First-principles data

Formula, Space group, Case, experiment, Theory, Remark, Result
Ga₂KMo₆N₉, P6̄, -, -, "r2SCAN, harmonic", -, edge wavenumber ratio ν_high/ν_low for the first gap in the r2SCAN lattice vibration spectrum (1 in the absence of a gap) 1.38; vibrational zero-point energy at the r²SCAN level 73.9 meV/atom; phonon entropy at 298 K calculated with r2SCAN 292 J/(mol K)
AlGaSe₄Sr, P4/nbm, -, -, r2SCAN+rVV10, -, C_v(50 K) 61.6 J/(mol K); C_v(100 K) 113.4 J/(mol K); C_v(200 K) 151.2 J/(mol K); C_v(298 K) 163.1 J/(mol K); C_v(600 K) 171.5 J/(mol K); C_v(1000 K) 173.6 J/(mol K)
AlAuTi, F4̄3m, -, -, r2SCAN, -, C_v(50 K) 15.3 J/(mol K); C_v(100 K) 38.4 J/(mol K); C_v(200 K) 61.2 J/(mol K); C_v(298 K) 68.1 J/(mol K); C_v(600 K) 73.2 J/(mol K); C_v(1000 K) 74.1 J/(mol K)
MnPt₁₄Rh, Amm2, -, -, r2SCAN, -, convex hull distance ΔE_hull 45 meV/atom; E_coh per atom 5.61 eV atom⁻¹; N(E_F) 1.52 per eV per atom; bare Sommerfeld coefficient 57.1 mJ/(mol K²); ρ_calc 19.76 g/cm3; formation energy E_f calculated with spin–orbit coupling (SOC) -0.094 eV atom⁻¹
CoSc₂Zr, Imm2, -, -, r2SCAN, -, convex hull distance ΔE_hull 62 meV/atom; E_coh per atom 4.73 eV atom⁻¹; N(E_F) 0.75 per eV per atom; bare Sommerfeld coefficient 7.04 mJ/(mol K²); ρ_calc 5.03 g/cm3
MnPt₂W, P4/mmm, -, -, r2SCAN, -, convex hull distance ΔE_hull 56 meV/atom; E_coh per atom 6.09 eV atom⁻¹; N(E_F) 0.58 per eV per atom; bare Sommerfeld coefficient 5.44 mJ/(mol K²); ρ_calc 17.43 g/cm3; formation energy E_f calculated with spin–orbit coupling (SOC) -0.436 eV atom⁻¹
TiAl3N4, Pm-3m, -, -, PBEsol+DMFT, -, Sommerfeld constant 4.448 mJ/(mol K²)
Mn₂Zn₅, C2/c, -, -, r2SCAN, -, convex hull distance ΔE_hull 41 meV/atom; E_coh per atom 2.03 eV atom⁻¹; N(E_F) 0.39 per eV per atom; bare Sommerfeld coefficient 6.44 mJ/(mol K²); ρ_calc 7.33 g/cm3
O₄SiTi, Cmmm, -, -, PET-OMAD-S (machine-learned potential), -, lowest optical phonon frequency at Γ (imaginary shown as negative) 138.2 cm^-1; average linear CTE at 300 K 5.443 10⁻⁶/K; Grüneisen parameter at 300 K 1.292; molar heat capacity at constant pressure and 300 K 101.40 J/(mol K); entropy at 298.15 K 75.96 J/(mol K)
Bi₃In₂Sr₂, C2/m, -, -, r2SCAN+rVV10, -, convex hull distance ΔE_hull 51 meV/atom; E_coh per atom 3.01 eV atom⁻¹; N(E_F) 0.19 per eV per atom; bare Sommerfeld coefficient 3.15 mJ/(mol K²); ρ_calc 7.10 g/cm3; formation energy E_f calculated with spin–orbit coupling (SOC) -0.592 eV atom⁻¹
B₇₈Si₁₃H₉ glass (ρ = 1.985 g/cm³), -, -, -, r2SCAN+rVV10, a learned potential made the glass, S_vib at T = 300 K 1.078 k_B per atom; E_ZPE 121 meV/atom
Br₈Cu₂PdTl₃, P3̄m1, -, -, r2SCAN+U+rVV10, -, convex hull distance ΔE_hull 66 meV/atom; N(E_F) 0.25 per eV per atom; bare Sommerfeld coefficient 8.3 mJ/(mol K²); ρ_calc 6.03 g/cm3; formation energy E_f calculated with spin–orbit coupling (SOC) -0.568 eV atom⁻¹
CoGaZn₂, Pmmn, -, -, r2SCAN, -, convex hull distance ΔE_hull 112 meV/atom; E_coh per atom 2.64 eV atom⁻¹; N(E_F) 0.42 per eV per atom; bare Sommerfeld coefficient 3.92 mJ/(mol K²); ρ_calc 8.42 g/cm3
GdGeNaO₄, Pnma, -, -, "a learned potential, harmonic, on a structure that the potential relaxed and DFT didn't", -, "upper edge divided by lower edge of the lowest-frequency gap in the phonon spectrum computed with a machine-learning force field (1 without a gap) 1.06; zero-point energy from a machine-learned potential 64.2 meV/atom; S_vib (298 K, MLIP) 149.8 J/(mol K)"
ordered Ba₀.₅Sr₀.₅CoGaSn₂, Amm2, -, -, PBEsol+DMFT, -, Sommerfeld constant 10.715 mJ/(mol K²)
Ca2Ir12P7, P-3, -, -, r2SCAN, -, convex hull distance ΔE_hull 25 meV/atom; E_coh per atom 6.07 eV atom⁻¹; N(E_F) 0.51 per eV per atom; bare Sommerfeld coefficient 25.2 mJ/(mol K²); ρ_calc 14.03 g/cm3; formation energy E_f calculated with spin–orbit coupling (SOC) -0.642 eV atom⁻¹
ordered Ga₀.₅Al₀.₅Sb, P3m1, -, -, PBEsol, -, lowest optical phonon frequency at Γ (imaginary shown as negative) 40.68 cm^-1; average linear CTE at 300 K 4.727 10⁻⁶/K; linear thermal expansion coefficient perpendicular to the c axis at 300 K 4.640 10⁻⁶/K; CTE ∥ c at 300 K 4.901 10⁻⁶/K; Grüneisen parameter at 300 K 0.559; molar heat capacity at constant pressure and 300 K 46.68 J/(mol K)
PtAl, C2/m, -, "PtAl (P213): Sommerfeld coefficient 0.86 mJ/(mol K²) (roughly, at low temperatures, from the heat capacity, on a single crystal), formation enthalpy -199.9 kJ/mol (quoted from the de Boer and Pretorius compilations); PtAl (P213): density 12.8 g/cm³ (X-ray)", r2SCAN, -, convex hull distance ΔE_hull 76 meV/atom; E_coh per atom 5.67 eV atom⁻¹; N(E_F) 0.18 per eV per atom; bare Sommerfeld coefficient 0.82 mJ/(mol K²); ρ_calc 12.62 g/cm3; formation energy E_f calculated with spin–orbit coupling (SOC) -1.004 eV atom⁻¹
Br₃Ce, P6₃/m, -, heat capacity 100.83 J/(mol K) (298.15 K), r2SCAN+U, -, C_v(50 K) 50.4 J/(mol K); C_v(100 K) 81.6 J/(mol K); C_v(200 K) 94.8 J/(mol K); C_v(298 K) 97.6 J/(mol K); C_v(600 K) 99.2 J/(mol K); C_v(1000 K) 99.6 J/(mol K)
N₆Ta₂TiV₃, P3m1, -, -, PBEsol+DMFT, -, Sommerfeld constant 9.25 mJ/(mol K²)
PdRh₂Sc₄Sn, R3̄m, -, -, r2SCAN, -, convex hull distance ΔE_hull 102 meV/atom; E_coh per atom 5.15 eV atom⁻¹; N(E_F) 0.49 per eV per atom; bare Sommerfeld coefficient 9.28 mJ/(mol K²); ρ_calc 6.91 g/cm3; formation energy E_f calculated with spin–orbit coupling (SOC) -0.854 eV atom⁻¹
rocksalt NTh, Fm3̄m, -, Sommerfeld coefficient 3.12 mJ/(mol K²), "Eliashberg theory (on r2SCAN's linear response, with PBEsol's spin-orbit correction)", -, "linear specific heat coefficient γ_el (r2SCAN, incl. any SOC correction) 4.42 mJ/(mol K²); anisotropic Migdal–Eliashberg critical temperature T_c (r²SCAN, SOC-corrected where applicable) 9.1 K; electron-phonon coupling constant λ 0.798; isotropic Eliashberg T_c (r2SCAN, SOC-corrected where applicable) 8.3 K; relative spread of the superconducting gap over the Fermi surface (r2SCAN, with any SOC correction) 35 %; clean-limit London penetration depth (r2SCAN, with any spin-orbit correction) 39 nm"
Co₃Ni₃Pt, P6₃/m, -, -, r2SCAN, -, convex hull distance ΔE_hull 44 meV/atom; E_coh per atom 4.86 eV atom⁻¹; N(E_F) 0.89 per eV per atom; bare Sommerfeld coefficient 14.63 mJ/(mol K²); ρ_calc 11.36 g/cm3; formation energy E_f calculated with spin–orbit coupling (SOC) -0.029 eV atom⁻¹
AlCu₂Pt, P4/mmm, -, -, PET-OMAD-S (machine-learned potential), -, lowest optical phonon frequency at Γ (imaginary shown as negative) 127.5 cm^-1; average linear CTE at 300 K 11.96 10⁻⁶/K; Grüneisen parameter at 300 K 2.053; molar heat capacity at constant pressure and 300 K 95.32 J/(mol K); entropy at 298.15 K 129.80 J/(mol K)
AuCa₂Ni, Amm2, -, -, r2SCAN, -, convex hull distance ΔE_hull 74 meV/atom; E_coh per atom 3.50 eV atom⁻¹; N(E_F) 0.39 per eV per atom; bare Sommerfeld coefficient 3.64 mJ/(mol K²); ρ_calc 5.93 g/cm3; formation energy E_f calculated with spin–orbit coupling (SOC) -0.449 eV atom⁻¹
Cu₂Rh, P3̄m1, -, -, r2SCAN, -, convex hull distance ΔE_hull 34 meV/atom; E_coh per atom 4.38 eV atom⁻¹; N(E_F) 0.54 per eV per atom; bare Sommerfeld coefficient 3.84 mJ/(mol K²); ρ_calc 10.25 g/cm3
V2Fe3Si, P63/mmc, -, -, r2SCAN, -, convex hull distance ΔE_hull 86 meV/atom; E_coh per atom 4.90 eV atom⁻¹; N(E_F) 0.96 per eV per atom; bare Sommerfeld coefficient 13.56 mJ/(mol K²); ρ_calc 6.81 g/cm3
Ag₂MgTe₂, P3̄m1, -, -, PET-OMAD-S (machine-learned potential), -, entropy at 298.15 K 230.55 J/(mol K)
Co₄CuTa, F4̄3m, -, -, PBEsol+DMFT, -, Sommerfeld constant 38.790 mJ/(mol K²)
CCo₃Rh, Pm3̄m, same cell size and shape as RhCo₃N, -, PBEsol+DMFT, -, Sommerfeld constant 31.285 mJ/(mol K²)
C₄HfV₃, Pm3̄m, -, -, PBEsol+DMFT, -, Sommerfeld constant 11.640 mJ/(mol K²)
Au5Sn with Zn on 4 of 20 Au sites and Sb on 1 of 4 Sn sites, -, -, -, r2SCAN, it fails the test of stability, volume change relative to the constituent elements 1.67 %; formation energy -0.0836 eV/atom; energy above competing phases 0.0687 eV/atom